Calculated properties

| Crystal | Symmetry | Case | Method | Remark | Result | experiment |
|---|---|---|---|---|---|---|
| intermetallic Y3Au4Ga2 | C2/m, No. 12 | - | r2SCAN meta-GGA | - | electrons per atom (filled shells, Y 4d) 2.1; band centre from the Fermi level (filled shells, Y 4d) -2.72 eV; electrons per atom (filled shells, Au 5d) 9.5; band centre from the Fermi level (filled shells, Au 5d) -5.06 eV; electrons per atom (filled shells, Ga 4s) 1.3; band centre from the Fermi level (filled shells, Ga 4s) -6.72 eV | - |
| alpha-Sn | Fd-3m | - | GFN1-xTB (tight binding) | - | volume 34.4 Å³/atom | volume = 34.19 Å³/atom (diffraction) |
| Zn4B6O13 | I-43m, No. 217 | - | r2SCAN meta-GGA | - | mean Bader charge (Zn) 1.36 e; mean Bader charge (B) 2.44 e; mean Bader charge (O) -1.55 e | - |
| K3Tl(SO4)2 | P-3m1, No. 164 | - | r2SCAN meta-GGA | - | mean Bader basin volume (K) 20.5 Å³; mean Bader basin volume (Tl) 30.2 Å³; mean Bader basin volume (S) 3.6 Å³; mean Bader basin volume (O) 17.4 Å³ | - |
| AlAs1−xPx (x = 0.0625)/AlxGa1−xAs (x = 0.5) heterostructure on a (001) GaAs substrate | - | - | HSE06 + spin-orbit coupling | - | electron barrier from the first layer into the second 0.294 eV; hole barrier from the first layer into the second -0.324 eV; calculated first layer's gap 1.987 eV; calculated second layer's gap 1.956 eV | - |
| MgAg6In | P4/mmm | - | r2SCAN meta-GGA | - | mean Bader charge (Mg) 1.56 e; mean Bader charge (Ag) -0.33 e; mean Bader charge (In) 0.43 e | - |
| AgVS2 (silver vanadium sulfide) | P-6m2, No. 187 | - | r2SCAN meta-GGA | With all its spins parallel, the crystal lies 26 meV per spin above this order in r2SCAN, which is far less than in the model. So its spins don't follow the model, and none of these values can be relied on | Neel temperature 144 K; mean field temperature 380 K; Curie Weiss temperature -1230 K; magnon bandwidth 499 meV; fastest magnon speed 220 km/s; slowest magnon speed 150 km/s | - |
| rhombohedral MnTiO3(01-12) covered by orthorhombic Ca2SiO4(010) | - | - | r2SCAN+rVV10 with HSE06 band edges | - | valence offset (film less substrate) -1.57 eV; conduction offset (film less substrate) 1.01 eV | - |
| tetragonal AlGaAs2(001) [zincblende (100)]/cubic AlAs(100), lattice match 2 | - | - | r2SCAN+rVV10 | - | shortest distance across 2.45 Å; interface dipole -0.02 eV | - |
| PbZn3SeTe3 | Pmm2 | - | r2SCAN meta-GGA | - | density 5.781 g/cm³; mean distance to the nearest neighbour 2.627 Å; lattice constant a 4.406 Å; lattice constant b 8.763 Å; lattice constant c 6.436 Å; mean distance from the Zn site to its 4 nearest neighbours 2.642 Å | - |
| CsSnSbI6 | P312, No. 149 | - | r2SCAN+rVV10 | - | energy above hull 70 meV/atom; cohesive energy 2.45 eV/atom; density 4.24 g/cm³; formation energy with spin-orbit coupling -0.679 eV/atom | - |
| intermetallic Sc3Cu2Ag3 | P-62m, No. 189 | - | r2SCAN meta-GGA | metallic, and in good metals electrons carry most of the heat | bulk over shear modulus 2.51; longitudinal sound speed 4.55 km/s; transverse sound speed 2.32 km/s; mean sound speed 2.60 km/s; Debye temperature 296 K; minimum lattice thermal conductivity 0.75 W/(m K) | - |
| intermetallic Mg2Au2Sn | P4/mbm, No. 127 | - | r2SCAN meta-GGA | - | wavelength (dip in reflectance) 630 nm; reflectance (dip in reflectance) 75 % | - |
| La7CoCl12 (lanthanum cobalt chloride) | R-3, No. 148 | - | r2SCAN+rVV10 | - | electrons per atom (filled shells, Cl 3p) 5.4; band centre from the valence band top (filled shells, Cl 3p) -5.93 eV | - |
| intermetallic La3Rh4Ga2 | C2/m, No. 12 | - | PET-OMat-S (machine-learned potential) | - | volume 21.5 Å³/atom | - |
| MgIrSn | P4/nmm | - | r2SCAN meta-GGA | - | plasma frequency 4.59 eV; rms Fermi velocity 6.42 ×10⁵ m/s; resistivity times mean free path 15.6 ×10⁻¹⁶ Ω m²; lowest plasma frequency 4.07 eV; highest plasma frequency 4.83 eV; resistivity times mean free path along best axis 14.4 ×10⁻¹⁶ Ω m² | - |
| non-crystalline Ge21Si9Te24.5Se45.5 (at.%) | - | - | r2SCAN+D3 | a learned potential made the glass | formation energy -0.149 eV/atom | - |
| Ba2Ca2SiGeTe8 | Pm, No. 6 | - | DFT (PBEsol) | - | formation energy -0.95 eV/atom | - |
| In3NP2 | Cmc21, No. 36 | - | r2SCAN meta-GGA | - | lattice constant a 3.941 Å; lattice constant b 20.54 Å; lattice constant c 6.493 Å; density 5.313 g/cm³; mean distance to the nearest neighbour 2.306 Å; shortest distance between two atoms 2.175 Å | - |
| intermetallic Mg3Ga2 | R-3c, No. 167 | - | r2SCAN meta-GGA | - | field gradient Vzz (Mg) 1.24 ×10²¹ V/m²; field gradient's asymmetry (Mg) 0.16; quadrupole coupling size (Mg) 5.97 MHz; highest NQR line (Mg) 1.78 MHz; field gradient Vzz (Ga) 5.37 ×10²¹ V/m²; field gradient's asymmetry (Ga) 0.00 | - |
| intermetallic Nb6RuPt | Pm-3, No. 200 | - | r2SCAN meta-GGA | - | volume 17.2 Å³/atom | - |
| Hf2TaNbGe2 (hafnium tantalum niobium germanide) | Immm, No. 71 | - | r2SCAN meta-GGA | - | shear modulus 73.9 GPa; Young's modulus 193 GPa; Poisson ratio 0.30; density 11.8 g/cm³; hydrostatic bulk modulus 163 GPa; universal anisotropy index 2.9 | - |
| Sr4SnSe5 (strontium tin selenide) | I4, No. 79 | for T = 300 K | r2SCAN+rVV10 | - | frequency below which heat is carried (50%) 43 cm-1; frequency below which heat is carried (90%) 118 cm-1 | - |
| a-Co84B16 (at.%) | - | - | r2SCAN meta-GGA | a learned potential made the glass | density 8.495 g/cm³; mean coordination 12.25; mean bond length 2.424 Å; formation energy 0.060 eV/atom | - |